With WC, we obtain for ω-Nb (uniaxial strain ε = +1.5% along [1-100]) a volume of 18.0 Å³ per atom. Experimentally, unstrained Nb (Im-3m) has a volume of 18.56 Å³/atom (diffraction). With r2SCAN, we obtain for tetragonal Fr2NbSeCl5 in I4mm a volume of 33.6 Å³ per atom. Calculations on Ti2Cu2GeSiSb2 in P-4m2 with WC yield a volume of 16.7 Å³ per atom. With r2SCAN, we obtain for tetragonal lanthanum zinc silicide LaZn3Si in I4mm a volume of 18.7 Å³ per atom.